Simulation summary

* LaHfNO2 (Imma), at 2.5 GPa: optB88-vdW calculated band gap 2.23 eV [experimental value: LaHfNO2 (Pnma) at ambient pressure: band gap = 3.35 eV]
* ScAl3 (R-3m): GGA-PBEsol calculated band gap 0.00 eV
* LaMgSiN3 (Cc): HSE calculated band gap 2.87 eV
* Ba2Cu(PO4)2 (C2/m): HSE calculated band gap 4.16 eV
* cubic IrSrF6 (Fm-3m, no. 225): HSE calculated band gap 2.06 eV
* tetragonal CoCrCaC2 (I-4m2, no. 119), 120° spin-spiral state: rVV10 calculated band gap 0.00 eV
* orthorhombic CuSrSe2 (Cmcm, no. 63): AM05 calculated band gap 0.00 eV
* hexagonal niobium disulfide (NbS2) (P63mc, no. 186): GFN1-xTB (tight binding) calculated band gap 0.00 eV [experimental value: NbS2 (2H, P63/mmc): band gap = 0 eV (a metal, no gap)]
* rhombohedral Bi2SbGaSe6 (R3m, no. 160): HISS+SOC calculated band gap 0.31 eV
* rhombohedral YRbSe2 (R-3m, no. 166): r²SCAN calculated band gap 2.37 eV
* monoclinic Rb2SnPbAsBi (Cm, no. 8): GGA-PBEsol calculated band gap 0.00 eV
* tetragonal GaPtCoTi (I-4m2, no. 119), (100) surface, slab thickness = 9.6 Å: r²SCAN calculated band gap 0.00 eV
* tetragonal BiSr4Te2Br (I4/mmm, no. 139): HSE calculated band gap 1.65 eV
* tetragonal HfCs2I2Br4 (I4/mmm, no. 139): r2SCAN+rVV10 calculated band gap 2.92 eV
* LaYxIn1−xO3 (x = 0.125) (Pnma, no. 62), disordered solid solution: HSE calculated band gap 4.58 eV
* triclinic Rb6SbTe5O11F7 (P-1, no. 2): r2SCAN+rVV10 calculated band gap 3.91 eV
* Mg2ZnPb3Se3Te3 (Cm), on the lattice of Mg2ZnCd3Se3Te3: mTASK calculated band gap 1.84 eV
* tetragonal Zn3Mg2O5 (I-4m2, no. 119), under 6 GPa: HSE calculated band gap 3.24 eV [experimental value: Zn0.6Mg0.4O (alloy, wurtzite, P63mc): optical gap = 4.35 eV (film, 298 K, approximate, excitonic absorption edge, barrier layers, optical transmittance)]
* cubic zirconium oxysulfide, start: HSE06: GW (G0W0 from HSE06) calculated band gap 4.05 eV
* rhombohedral RhLa2CaO6 (R-3, no. 148), (0001) plane strained biaxially by -0.75%: PBEsol+DMFT calculated band gap 0.35 eV
* HgPoCl (C2/m): HSE calculated band gap 0.65 eV
* monoclinic La2Br5 (P21/m, no. 11): HSE calculated band gap 1.01 eV
* triclinic copper pyrophosphate (Cu2P2O7) (P-1, no. 2): HSE calculated band gap 3.89 eV
* monoclinic Rb5FrF6 (C2/m, no. 12): HSE calculated band gap 7.19 eV